CeMoO4Br (Pc) by r2SCAN+U → electrons per atom (filled shells, O 2p) 4.7, band centre from the valence band top (filled shells, O 2p) -4.40 eV, electrons per atom (filled shells, Br 4p) 5.4, band centre from the valence band top (filled shells, Br 4p) -2.41 eV
Heusler FeCo₂Ge(110) surface, slab: large by RPBE → adsorption energy of C by RPBE 1.77 eV, adsorption energy of O by RPBE 0.03 eV, adsorption energy of C less that of O by RPBE 1.73 eV
low quartz (SiO₂), (Mg_Si + Sn_Si) complex by DFT (r2SCAN) (remark: the host may rearrange around Mg_Si–Sn_Si(+2)) → metastable transition level above valence band (+2/+1) -0.42 eV
P21/c MoO2(100) on R-3 CaPtF6(01-12) by r2SCAN+rVV10 (remark: this method failed a lab check: work of separation) → work of separation 1.22 J/m²
Si5O(PO4)6 (R-3), B on Si's site, site 6c at 0 0 0.43, in the growth that favours it most by r2SCAN with HSE06 band edges (remark: further charges may be stable) → formation energy with Fermi level in mid gap -0.20 eV
AlGaIn₂P₄ (Pm), ε_[010] = -3%, uniaxial by hybrid DFT (HSE06) → volume 23 Å³/atom
melt-quenched amorphous Hf₂₃.₆Y₇.₈Lu₃.₉O₆₄.₇ by r2SCAN+rVV10 (remark: a learned potential made the glass) → density 8.573 g/cm³, Young's modulus 142.095 GPa, mean coordination of the cations 6.463, mean bond length 2.166 Å, formation energy -3.783 eV/atom
ZnLuCsTe₂Se (Cmcm) by r2SCAN+rVV10 → nearest neighbours (Zn–Se) 2.56 Å, nearest neighbours (Zn–Te) 2.61 Å, nearest neighbours (Lu–Se) 2.87 Å, nearest neighbours (Cs–Se) 3.72 Å
In₂CuTe₄ (C2/m) by r2SCAN+rVV10 → interband ε2 (3 eV) 15, interband ε2 (5 eV) 11
CuSr₂O₂I (R3̄m) by DFT (r2SCAN) → electron mass (in the ab plane) 0.91 m_e, electron mass (along c) 2.2 m_e
single-layer MoSi₂N₄ in contact with TaSe₂ by r2SCAN+rVV10 with HSE06 band edges (remark: this method failed a lab check: a barrier's change between two contacts, against spectra) → electron barrier 1.88 eV, hole barrier 0.497 eV
BiTaO4 (Pnna) by GW (G0W0@r2SCAN) → calculated least direct gap 4.67 eV, quasiparticle weight at valence top 0.75, quasiparticle weight at conduction bottom 0.82, calculated band gap with spin-orbit coupling 4.37 eV, calculated least direct gap with spin-orbit coupling 4.37 eV; vs experiment: BiTaO4 (P-1): band gap 2.77 eV (powder, UV-visible diffuse reflectance); BiTaO4 (P-1): band gap 3.06 eV (powder, UV-vis diffuse reflectance)
La₃CSb (P4/mbm) by DFT (r2SCAN) → volume 28 Å³/atom
YNiF6 (P-1) by r2SCAN+U → electron density of states mass 4.1 m_e, effective density of conduction states at 300 K 2.1e+20 per cm³, distance to the conduction bottom of the other spin 1.45 eV, hole mass 2.8 m_e, hole density of states mass 5.7 m_e, effective density of valence states at 300 K 3.4e+20 per cm³
NdTlP₂S₇(110) surface (P2₁/c), terminated by S over TlS, from the bulk band edges by hybrid DFT (HSE06) (remark: 4f levels left out) → surface ionization energy 6.7 eV
Pt (111)/baddeleyite-structured ZrO₂ (111) stack by r2SCAN+rVV10 → spacing 1.86 Å
MnAlPb (I4mm) by hybrid DFT (HSE06) (remark: doubtful: it relaxed to a cell whose proportions differ from the given one's by over 8%) → volume 21 Å³/atom
Mn₈Ca₅Sr₃O₂₄ (Pmc2₁) by r2SCAN+U → net magnetic moment 0.0 μB/atom
IrAlSrO₆ (P312) by DFT (r2SCAN) → field gradient Vzz (Sr) -5.50 ×10²¹ V/m², field gradient's asymmetry (Sr) 0.14, quadrupole coupling size (Sr) 40.5 MHz, highest NQR line (Sr) 6.75 MHz, field gradient Vzz (Al) -0.53 ×10²¹ V/m², field gradient's asymmetry (Al) 0.51
ordered Si₀.₅Sn₀.₅ (P6̄m2), -1% (0001) biaxial strain by WC → energy relative to the unstrained cell 2.581 meV/atom, mean in-plane stress, positive in tension -1.541 GPa
Zn₄IrNi₃ (Pmmm) by DFT (r2SCAN) → electrons per atom (filled shells, Ni 3d) 9.1, band centre from the Fermi level (filled shells, Ni 3d) -1.66 eV, electrons per atom (filled shells, Ir 5d) 8.5, band centre from the Fermi level (filled shells, Ir 5d) -2.76 eV, electrons per atom (filled shells, Zn 3d) 10, band centre from the Fermi level (filled shells, Zn 3d) -7.30 eV
Al₃Rh₂Ti (P4/mmm), +1.5% biaxial strain parallel to (001), zero out-of-plane strain by DFT (PBEsol) → density of states within about 0.2 eV of the Fermi level 0.419 states/eV per atom, energy relative to the unstrained cell 7.256 meV/atom, mean in-plane stress, positive in tension 5.409 GPa
CsTlTeF6 (P3) by DFT (r2SCAN) → mean electron effective mass 1.20 m_e
K₂Cu₃Se₄O₁₂ (P1̄) by r2SCAN+U → mean Bader basin volume (K) 19.3 Å³, mean Bader basin volume (Cu) 10.1 Å³, mean Bader basin volume (Se) 15.0 Å³, mean Bader basin volume (O) 14.9 Å³
FeGe₂ (C2/m) by DFT (r2SCAN) → resistivity times mean free path along worst axis 49.8 ×10⁻¹⁶ Ω m²
TaPCl₁₀ (P1̄) by r2SCAN+rVV10 → cohesive energy with spin-orbit coupling 3.31 eV/atom
RbCu2TaTe4 (Ama2) by r2SCAN+rVV10 → electron density of states mass 3.6 m_e, effective density of conduction states at 300 K 1.7e+20 per cm³, distance to the next conduction band 0.00 eV, hole mass 0.74 m_e, hole density of states mass 1.3 m_e, effective density of valence states at 300 K 3.8e+19 per cm³
AgTiB (P3̄m1) by DFT (r2SCAN) → nearest neighbours (B–B) 1.74 Å, nearest neighbours (Ti–B) 2.32 Å, nearest neighbours (Ti–Ag) 2.88 Å
NaBiTi2O6 (P4mm) by DFT (PBEsol) (remark: doubtful: it relaxed to a cell whose proportions differ from the given one's by over 8%) → bulk modulus 73 GPa
Cs₂SeF₆ (P3̄m1) by DFT (r2SCAN) → field gradient Vzz (Cs) 1.72 ×10²¹ V/m², field gradient's asymmetry (Cs) 0.00, quadrupole coupling size (Cs) 0.142 MHz, highest NQR line (Cs) 0.030 MHz, field gradient Vzz (Se) 0.28 ×10²¹ V/m², field gradient's asymmetry (Se) 0.00
FeMn₂Si (F4̄3m), keeping the Mn₂FeGe lattice by DFT (PBEsol) (remark: doubtful) → net magnetic moment 0.5 μB/atom
AmRa₅O₆ (C2/m) by DFT (r2SCAN) → calculated band gap with spin-orbit coupling 0.00 eV